We ran DFT-r2SCAN on Bi4V2O11 in P-1 and found that its stiffness matrix element C44 is 48.6 GPa, its stiffness matrix element C55 is 36.5 GPa, its stiffness matrix element C66 is 38.1 GPa, its stiffness matrix element C14 is -5.6 GPa, its stiffness matrix element C15 is -4.0 GPa and its stiffness matrix element C16 is -16.1 GPa.

When GaSc2AlN4 in Cm is calculated with MS2 (remark: doubtful: it includes the strain energy of another functional's geometry), the E_form is -1.30 eV/atom.

When RbFeF4 in Pmmn is calculated with r2SCAN+U, the Fe–F nearest-neighbor distance is 1.88 Å and the Rb–F nearest-neighbor distance is 2.84 Å.

When Be7C2N2 in P-4m2 is calculated with DFT-HSE06, the computed direct gap E_g^dir is 2.77 eV.

We ran DFT-HSE06 on BaHoCuTe3 in Cmcm (remark: 4f levels left out) and found that its computed direct gap E_g^dir is 1.45 eV, its computed band gap with SOC is 0.91 eV and its computed minimum vertical band gap in the presence of SOC is 1.27 eV.

When chalcopyrite CuFeS2 (110) (CuFeS2 termination above CuFeS2, from the bulk band edges) is calculated with DFT-HSE06, the VBM depth below vacuum is 6.69 eV.

We ran PBE0 on a missing N atom next to Al-site Li in wurtzite AlN in P63mc and found that its complex binding energy (positive = bound) for Li(Al)⁰ + v(N)⁺² ⇌ (Li(Al)-v(N))⁺² is 2.74 eV, its complex binding energy (positive = bound) for Li(Al)⁰ + v(N)⁺¹ ⇌ (Li(Al)-v(N))⁺¹ is 3.35 eV, its complex binding energy (positive = bound) for Li(Al)⁻¹ + v(N)⁺¹ ⇌ (Li(Al)-v(N))⁰ is 2.51 eV, its complex binding energy (positive = bound) for Li(Al)⁻² + v(N)⁺¹ ⇌ (Li(Al)-v(N))⁻¹ is 2.25 eV and its complex binding energy (positive = bound) for Li(Al)⁻² + v(N)⁰ ⇌ (Li(Al)-v(N))⁻² is 1.02 eV.

When Sc5Ga3 in P63/mcm is calculated with r2SCAN+D4, the E_form is -0.59 eV/atom. Experimentally, Sc5Ga3 (P63/mcm) has a formation enthalpy of -475.2 kJ/mol (powder, 298 K, direct synthesis calorimetry).